Simulation summary

Compound; Space group; Case; Method; Remark; Result; experiment
Ba2TeSe2; I4/mmm; -; r²SCAN + SOC; -; c-axis Seebeck coefficient αc (undoped, T = 900 K) -606 μV/K; -
AgCu2PSe4; I-42m; native Ag interstitial; HSE06; -; "(1+/0) thermodynamic transition level above the valence band edge 1.24 eV; donor ionization energy (1+/0) 0.01 eV"; -
Ag2BeSiS4; I-4; -; G0W0@r²SCAN (with r²SCAN's spin-orbit coupling added); -; "smallest direct bandgap in single-shot GW (G₀W₀) with spin–orbit effects 3.73 eV; computed energy difference between the lowest direct and fundamental quasiparticle gaps (G₀W₀ including spin–orbit coupling) 0.13 eV"; -
ZrGeTe4; Cmc21; -; optB86b-vdW; -; computed E_gap 0.20 eV; optical gap 0.5 eV (roughly, an indirect gap, at room temperature, from a Tauc plot, on bulk flakes)
Hf2Au on InP(100); -; -; r²SCAN with HSE06 band edges; this method failed its lab check; "n-type Schottky barrier height 0.30 eV; p-type Schottky barrier height 1.04 eV"; -
VFeRh14; P4/mmm; neutral antisite Fe on the Rh sublattice (site 2 of 5), 32-atom cell, from the pure elements; r²SCAN; -; defect formation enthalpy ΔHf -0.62 eV; -
YBO2Se; Cmc21; conduction-band electrons; HSE06 + SOC; -; "thermopower at 300 K for a doping level of 1e+18 cm⁻³ -591 μV/K; thermopower at 300 K for a doping level of 1e+19 cm⁻³ -394 μV/K; thermopower at 300 K for a doping level of 1e+20 cm⁻³ -203 μV/K; thermopower at 300 K for a doping level of 1e+21 cm⁻³ -63 μV/K"; -
rock-salt CaSe; Fm-3m; Br on Se's site; r²SCAN+rVV10 with HSE06 band edges; -; "(1+/0) thermodynamic transition level above the valence band edge 2.92 eV; donor ionization energy (1+/0) 0.05 eV"; -